DFT results

According to PET-OMat-S (machine-learned potential), N$_5$NbZr$_4$ [R$\bar{3}$m, no. 166] has a lowest zone-centre optic mode frequency (negative when imaginary) of 102.9 1/cm.
According to r²SCAN+rVV10 with HSE06 band edges, R-3m SmSI(0001) on R-3m Ba3Nb2O8(01-12), fit 2 (remark: 4f levels left out) has a valence band offset (SmSI relative to Ba$_3$Nb$_2$O$_8$) of 0.260 eV and a conduction band offset (SmSI relative to Ba$_3$Nb$_2$O$_8$) of -2.75 eV.
According to DFT (r2SCAN), zinc-blende CdS [F-43m] (no spin) has a mean atomic volume of 25 A^3/atom. Measurements on CdS (F-43m) find a volume of 24.81 Å³/atom (diffraction).
According to r²SCAN+rVV10 shifted to the HSE06 gap, Tl3OBr [P63/mmc] has a calculated onset–gap separation (E$_{onset}$ − E$_{gap}$) of 0.01 eV, an absorption threshold for vertical transitions at α = 10 μm⁻¹ of 2.52 eV, a direct optical absorption coefficient α at λ = 589 nm of 4.4 per μm and an ideal solar conversion efficiency of a 0.5 micron thick PV cell without phonon-assisted absorption of 25.4 %.